{"formula": "Ba2Ti2GeO8", "sg": "Cmm2", "xc": "r²SCAN, of the electrons alone, at long wavelengths", "double refraction": 0.054, "optical refractive index": 1.851}
{"formula": "Ba2Ge2Te5", "sg": "Pna2_1", "case": "fluorine atom occupying a tellurium lattice site (FTe), site 4a at 0.08 0.7 0.55", "xc": "DFT-HSE06", "(+/-) transition level above the valence band [eV]": 0.85, "(+/-) transition level below the conduction band [eV]": 0.49}
{"formula": "L12 MnNi3", "sg": "Pm-3m", "xc": "LDA (VWN)", "mean density of states in a window of roughly ±0.4 eV centred on EF [states/eV per atom]": 1.234, "spin polarisation in the vicinity of the Fermi level [%]": 26.63, "maximum local spin moment [μ_B]": 2.857, "experiment": "ordered moment = 3.5 μB (for Mn, neutron diffraction)"}
{"formula": "C6H10", "sg": "P-1", "xc": "r²SCAN+rVV10", "formation energy per atom [eV atom⁻¹]": -0.10}
{"formula": "La2Pd6GaB", "sg": "Pmmn", "xc": "DFT-r2SCAN", "bare intraband plasma frequency ħω_p [eV]": 2.82, "lowest of the three principal unscreened plasma energies [eV]": 2.69, "lowest bulk plasmon energy [eV]": 10.92, "Q_LSP (−ε′/ε″) at 633 nm": 0.02, "opaque-surface solar absorptance α_sol [%]": 45, "luminous transmittance T_lum for a 10 nm thin film [%]": 31}
{"formula": "Cr4OF11", "sg": "P2", "xc": "r²SCAN+U and HSE06", "remark": "signs depend on the cell's orientation", "piezoelectric stress constant (e14) [C m⁻²]": 0.01, "piezoelectric stress constant (e16) [C m⁻²]": -0.09, "piezoelectric stress constant (e21) [C m⁻²]": -0.02, "piezoelectric stress constant (e22) [C m⁻²]": -0.04, "piezoelectric stress constant (e23) [C m⁻²]": -0.03, "piezoelectric stress constant (e25) [C m⁻²]": 0.01}
{"formula": "Lu2Zn2AsSbO2", "sg": "P4mm", "xc": "DFT-r2SCAN", "V/N [Å3/atom]": 17.7}
{"formula": "Ti4Cu3Zn2", "sg": "C2/m", "xc": "DFT-r2SCAN", "ħω_p [eV]": 2.61, "Fermi velocity vF (rms) [×10⁵ m/s]": 2.42, "ρλ [×10⁻¹⁶ Ω m²]": 18.8, "plasma frequency along the direction where it is lowest [eV]": 2.12, "largest principal plasma frequency [eV]": 3.04, "product of resistivity and electron mean free path along the most favourable axis [×10⁻¹⁶ Ω m²]": 13.7}
{"formula": "CdInPS", "sg": "R3m", "case": "(11-20) facet, 4.1 Å film", "xc": "HSE03", "calculated minimum direct band gap [eV]": 2.668}
{"formula": "BaCaHgP2", "sg": "P1", "case": "P1 order with 50% unlike pairs", "xc": "DFT-r2SCAN", "V/N [Å3/atom]": 27.4}
{"formula": "Fe2Ge", "sg": "P-3m1", "xc": "DFT-r2SCAN", "ħω_p [eV]": 5.18, "Fermi velocity vF (rms) [×10⁵ m/s]": 4.56, "ρλ [×10⁻¹⁶ Ω m²]": 10.0, "plasma frequency along the direction where it is lowest [eV]": 4.49, "largest principal plasma frequency [eV]": 5.50, "product of resistivity and electron mean free path along the most favourable axis [×10⁻¹⁶ Ω m²]": 9.20}
{"formula": "LaNbAl4", "sg": "F-43m", "case": "on the lattice of ScNbAl4", "xc": "MACE-MPA-0 (machine-learned potential)", "remark": "without LO-TO splitting", "top zone-centre optical mode [cm^-1]": 531}
{"formula": "In2AlN2As", "sg": "Cm", "xc": "PET-MAD-S 1.6 (machine-learned potential)", "bulk modulus [GPa]": 112}
{"formula": "Ag2PtF6", "sg": "R-3", "xc": "r²SCAN+rVV10", "bulk modulus [GPa]": 43}
{"formula": "TaVC2", "sg": "R-3m", "xc": "DFT-PBEsol", "V/N [Å3/atom]": 9.9}
{"formula": "SrCuFeB2", "sg": "I-4m2", "xc": "DFT-HSE06", "remark": "doubtful", "lowest Γ-point phonon frequency excluding acoustic modes (imaginary reported as negative) [cm^-1]": 103.3}